ordered Ge0.25Si0.75 [P3m1, #156] | PET-OMAD-S (machine-learned potential) | lowest optical-branch frequency at the BZ center (negative for an imaginary mode): 77.18 cm⁻¹ | average linear CTE at 300 K: 1.831 ppm/°C | linear thermal expansion coefficient perpendicular to the c axis at 300 K: 4.372 ppm/°C | linear thermal expansivity along c at 300 K: -3.250 ppm/°C | Grüneisen constant γ at 300 K: 0.270 | isobaric heat capacity Cp at T = 300 K: 20.90 J/(mol K)
Mg2Si [Fm-3m] | GGA-PBEsol | lowest optical-branch frequency at the BZ center (negative for an imaginary mode): 259.7 cm⁻¹ | average linear CTE at 300 K: 14.03 ppm/°C | Grüneisen constant γ at 300 K: 1.348 | isobaric heat capacity Cp at T = 300 K: 68.55 J/(mol K) | entropy at 298.15 K: 76.26 J/(mol K); vs measured: linear thermal expansion coefficient = 14.8 10⁻⁶/K (CaF2 type), Grüneisen parameter = 1.17 (polycrystal, 295 K, macroscopic value from thermal expansion and calorimetry), heat capacity = 70.29 J/(mol K) (290 to 373 K, mean over 17-100 C), standard entropy = 18 cal/(mol K) (298 K)
L12 PdCu3 [Pm-3m, #221] | GGA-PBEsol | lowest optical-branch frequency at the BZ center (negative for an imaginary mode): 152.9 cm⁻¹ | average linear CTE at 300 K: 12.79 ppm/°C | Grüneisen constant γ at 300 K: 2.124 | isobaric heat capacity Cp at T = 300 K: 97.40 J/(mol K) | entropy at 298.15 K: 129.64 J/(mol K)
PtPb [P63/mmc] | GGA-PBEsol | lowest optical-branch frequency at the BZ center (negative for an imaginary mode): 73.66 cm⁻¹ | average linear CTE at 300 K: 12.57 ppm/°C | linear thermal expansion coefficient perpendicular to the c axis at 300 K: 17.36 ppm/°C | linear thermal expansivity along c at 300 K: 2.999 ppm/°C | Grüneisen constant γ at 300 K: 2.208 | isobaric heat capacity Cp at T = 300 K: 50.88 J/(mol K)
ordered In0.25Al0.75P [P-4m2, #115] | PET-OMAD-S (machine-learned potential) | lowest optical-branch frequency at the BZ center (negative for an imaginary mode): 69.12 cm⁻¹ | average linear CTE at 300 K: 3.220 ppm/°C | Grüneisen constant γ at 300 K: 0.460 | isobaric heat capacity Cp at T = 300 K: 42.56 J/(mol K) | entropy at 298.15 K: 48.74 J/(mol K)
LaMg3 [Fm-3m] | GGA-PBEsol | lowest optical-branch frequency at the BZ center (negative for an imaginary mode): 167.2 cm⁻¹ | average linear CTE at 300 K: 17.71 ppm/°C | Grüneisen constant γ at 300 K: 1.357 | isobaric heat capacity Cp at T = 300 K: 98.00 J/(mol K) | entropy at 298.15 K: 139.88 J/(mol K)
cubic barium stannate (BaSnO3), at 20 GPa | GGA-PBE | lowest optical-branch frequency at the BZ center (negative for an imaginary mode): 151.1 cm⁻¹ | average linear CTE at 300 K: 4.903 ppm/°C | Grüneisen constant γ at 300 K: 1.322 | isobaric heat capacity Cp at T = 300 K: 100.65 J/(mol K) | entropy at 298.15 K: 114.95 J/(mol K); vs measured: BaSnO3 (cubic, Pm-3m) at ambient pressure: linear thermal expansion coefficient = 9.3 10⁻⁶/K (ceramic, 300 to 1773 K, about 95% dense, dilatometry)
ordered Cd0.5Zn0.5O [P3m1, #156] | GGA-PBEsol | lowest optical-branch frequency at the BZ center (negative for an imaginary mode): 62.73 cm⁻¹ | average linear CTE at 300 K: 2.496 ppm/°C | linear thermal expansion coefficient perpendicular to the c axis at 300 K: 5.697 ppm/°C | linear thermal expansivity along c at 300 K: -3.908 ppm/°C | Grüneisen constant γ at 300 K: 0.346 | isobaric heat capacity Cp at T = 300 K: 41.72 J/(mol K)